- olivine-type NaLuSiO4: DFT-r2SCAN (remark: without LO-TO splitting) highest Γ-point phonon frequency 1042 cm-1
- SmOF in R-3m: DFT-r2SCAN (remark: without LO-TO splitting) highest Γ-point phonon frequency 473 cm-1
- monoclinic CuZn(SO4)2 in P21/c: DFT-r2SCAN (remark: without LO-TO splitting) highest Γ-point phonon frequency 1202 cm-1
- Hg2Be4S3Se3 in P3m1: DFT-HSE06 (remark: without LO-TO splitting) highest Γ-point phonon frequency 651 cm-1
- BaHfGeO5 in C2/c: DFT-r2SCAN (remark: without LO-TO splitting) highest Γ-point phonon frequency 858 cm-1
- RuRh2Ga3 in P4/mmm: DFT-PBEsol (remark: without LO-TO splitting) highest Γ-point phonon frequency 257 cm-1
- L10 VPt: DFT-HSE06 (remark: without LO-TO splitting) highest Γ-point phonon frequency 242 cm-1
- rhombohedral AgAuF6 in R-3: DFT-r2SCAN (remark: without LO-TO splitting) highest Γ-point phonon frequency 582 cm-1
- rhombohedral Cd2Mg4S5Se in R3m: PBE0 (remark: without LO-TO splitting) highest Γ-point phonon frequency 397 cm-1
- orthorhombic TaMo5 in Cmmm, +2% equibiaxial strain in (001), other strain components zero: DFT-PBEsol (remark: without LO-TO splitting) highest Γ-point phonon frequency 255 cm-1
- BaY2PtO5 in P4/mbm: DFT-r2SCAN (remark: without LO-TO splitting) highest Γ-point phonon frequency 739 cm-1
- cubic AlSb, -2% axial strain in the [111] direction: DFT-r2SCAN (remark: without LO-TO splitting) highest Γ-point phonon frequency 323 cm-1 [experimental value: unstrained AlSb (F-43m): highest zone-centre phonon 319 cm⁻¹ (infrared reststrahlen reflectivity)]
- Ti2PtPdGa2 in P-6m2, at 8 GPa: PET-MAD-S 1.6 (machine-learned potential) (remark: without LO-TO splitting) highest Γ-point phonon frequency 316 cm-1
- SrAc2Si2O8 in R-3m: r²SCAN+rVV10 (remark: without LO-TO splitting) highest Γ-point phonon frequency 946 cm-1
- monoclinic VPtGe in P21/m: DFT-HSE06 (remark: without LO-TO splitting) highest Γ-point phonon frequency 337 cm-1
- tetragonal CaNi2In2 in I4/mmm: DFT-PBEsol (remark: without LO-TO splitting) highest Γ-point phonon frequency 269 cm-1